Computed values

HSE06 predicts that hexagonal BaAl₂O₄ (P6₃) has a computed band gap Eg of 5.80 eV. Experimentally, it has an optical gap of 6.5 eV (roughly, at 10 K, by ultraviolet excitation spectroscopy, on a powder).
r2SCAN predicts that La₄Ge₂As (I4̄2d) has a Vzz(La) of -6.12 ×10²¹ V/m², a (Vxx − Vyy)/Vzz at the La site of 0.43, an abs(CQ) for La of 30.5 MHz, a highest-frequency La NQR line of 6.41 MHz, a Vzz(Ge) of 3.76 ×10²¹ V/m² and a (Vxx − Vyy)/Vzz at the Ge site of 0.26.